Calculated properties

## CaNiCuP2 (calcium nickel copper phosphide) (No. 119)
r2SCAN results
Ni NQCC (absolute value): 4.04 MHz
highest nuclear quadrupole resonance frequency of nickel: 2.02 MHz
EFG Vzz (Cu): 0.31 ×10²¹ V/m²
quadrupole asymmetry parameter for copper: 0.00
Cu NQCC (absolute value): 1.67 MHz
highest nuclear quadrupole resonance frequency of copper: 0.833 MHz

## CsSbBrF3 (No. 2)
r2SCAN results
average volume per atom: 24.9 Å^3/atom

## Ca4Sb2Te (No. 122), 121Sb Mössbauer parameters
r2SCAN+rVV10 results
chemical isomer shift of antimony with respect to InSb: 1.59 mm/s
Sb Mössbauer quadrupole coupling constant e²qQ: -2.26 mm/s
EFG Vzz (Sb): 5.16 ×10²¹ V/m²
quadrupole asymmetry parameter for antimony: 0.72

## Zr3Cr2Ga6 intermetallic (No. 59)
r2SCAN results
worst-axis ρ0λ: 37.9 ×10⁻¹⁶ Ω m²

## CrSi2-type WAl2(0001) slab, top layer WAl2, then WAl2
r2SCAN results
surface relaxation Δz of the outer W atoms (relative to the slab center, outward positive): -0.24 Å
surface relaxation Δz of the outer Al atoms (relative to the slab center, outward positive): 0.17 Å

## Ta4MoFe intermetallic (No. 123), double counting: fixed, kelvin: 600
r2SCAN+DMFT at 600 K with a fixed double counting results
magnetic-ion share of the DMFT DOS at the gap edge where that share is smaller (0 if gapless or if a wide band sets the gap): 0.00 %

## Rb3NbPo4 (No. 217)
r2SCAN+rVV10 results
effective mass of electrons: 0.92 m0

## CuPd(110) bonded to Mo2C(111)
r2SCAN+rVV10 results
interface separation energy: 3.35 J/m2
work of adhesion Wad (at most 2γ_metal): 3.35 J/m2
Young–Dupré contact angle: 44 °
interface spacing: 1.58 Å

## Ir(111) bonded to Li2O(111)
r2SCAN+rVV10 results
interface spacing: 2.50 Å

## BaPdRhO6 (barium palladium rhodium oxide) (No. 149)
r2SCAN results
incompressibility: 96 GPa

## AuAg intermetallic (No. 166)
LDA results
DOS near EF (about ±0.2 eV): 0.267 states/eV per atom
mean Fermi speed: 13.57 10⁵ m/s
isotropically averaged Drude plasma energy: 8.807 eV
ħω_p,ab: 8.985 eV
Drude plasma energy ħω_p along the c axis: 8.440 eV
bulk resistivity × MFP, directional mean: 8.756 10⁻¹⁶ Ω m²
lab value: Au0.5Ag0.5 (alloy, Fm-3m): plasma energy = 9.02 eV (film, Drude term of a Drude plus two-critical-point model)

## Sm2Mn3Sb4S12 (No. 2)
r2SCAN results
remark: 4f levels left out
convex hull distance ΔE_hull: 13 meV atom⁻¹
density ρ: 4.78 g/cm³
M_tot (excl. 4f): 0.00 μB per formula unit
formation energy E_f calculated with spin–orbit coupling (SOC): -1.021 eV per atom

## Cs2HgSe2 (cesium mercury selenide) (No. 55), geometry: r2SCAN-rVV10
HSE06 with spin-orbit coupling results
calculated E_gap: 2.75 eV
lab value: band gap = 2.9 eV (powder, diffuse reflectance)

## Ti2NiZn5 intermetallic (No. 139), -1% isotropic strain within the (110) plane
PBEsol+DMFT results
maximum PM-phase persistent d-shell moment: 0.418 Bohr magnetons
maximum instantaneous local moment of a d shell: 1.759 Bohr magnetons
quasiparticle mass enhancement: 1.386

## Pb2SeBr2 (No. 166)
r2SCAN with spin–orbit coupling results
spin-splitting energy ΔE (VB): 0.00 meV
valence-band spin-splitting constant: 0.00 eV Å
spin-splitting energy ΔE (CB): 0.00 meV
SOC-induced spin-splitting parameter α (conduction band): 0.00 eV Å

## beta-zirconium monosilicide (No. 63)
r2SCAN results
ħω_max: 52 meV

## YRh6Si4 (yttrium rhodium silicide) (No. 187)
r2SCAN results
n(Y 4d) per atom summed over filled states: 2.0
mean energy of the filled yttrium 4d states measured from the Fermi level: -3.03 eV
n(Rh 4d) per atom summed over filled states: 8.4
mean energy of the filled rhodium 4d states measured from the Fermi level: -3.06 eV
n(Si 3p) per atom summed over filled states: 2.7
mean energy of the filled silicon 3p states measured from the Fermi level: -4.37 eV

## MnAsO2At (No. 11)
r2SCAN results
convex hull distance ΔE_hull: 167 meV atom⁻¹
density ρ: 6.57 g/cm³
formation energy E_f calculated with spin–orbit coupling (SOC): -1.069 eV per atom

## VCr4Mn5 (P4/mmm)
r2SCAN results
bare Drude plasma energy: 4.76 eV
lowest principal unscreened plasma frequency: 4.37 eV
energy of the lowest plasmon mode: 15.20 eV
αs (opaque sample): 51 %
daylight transmittance of a 10 nm film: 33 %
hyperbolic window width: 0.00 eV

## Pb2CdBr6 (P-3)
r2SCAN+rVV10 results
electron density-of-states effective mass: 1.2 m0
300 K effective density of conduction-band states NC: 3.3e+19 per cm³
spacing of the two lowest CBs: 0.33 eV
hole effective mass: 2.1 m0
hole density-of-states effective mass: 4.4 m0
valence band effective density of states Nv at 300 K: 2.4e+20 per cm³

## CaV2O2F8 (No. 12), CB electrons
HSE06 with spin–orbit coupling results
remark: The electrons are so heavy that they may hop rather than move in bands, which the calculation assumes
S (600 K, doping 1e+18 cm⁻³): -845 μV K⁻¹
S (600 K, doping 1e+19 cm⁻³): -647 μV K⁻¹
S (600 K, doping 1e+20 cm⁻³): -448 μV K⁻¹
S (600 K, doping 1e+21 cm⁻³): -249 μV K⁻¹

## cubic rubidium telluride, valence-band holes
r2SCAN with spin–orbit coupling results
remark: The holes are so heavy that they may hop rather than move in bands, which the calculation assumes
peak thermoelectric power factor per relaxation time at 300 K: 8.6 ×10¹⁰ W/(m K² s)
peak thermoelectric power factor per relaxation time at 600 K: 6.8 ×10¹⁰ W/(m K² s)
peak thermoelectric power factor per relaxation time at 900 K: 5.5 ×10¹⁰ W/(m K² s)

## CoMnTe (cobalt manganese telluride) (No. 216)
r2SCAN results
m(Co): 0.17 Bohr magnetons
m(Mn): 3.75 Bohr magnetons

## YCoGa5 intermetallic (No. 123), (100) surface, top layer half a plane of Ga, then YCoGa2
r2SCAN results
average surface stress (fxx + fyy)/2 (positive in tension): 1.7 N/m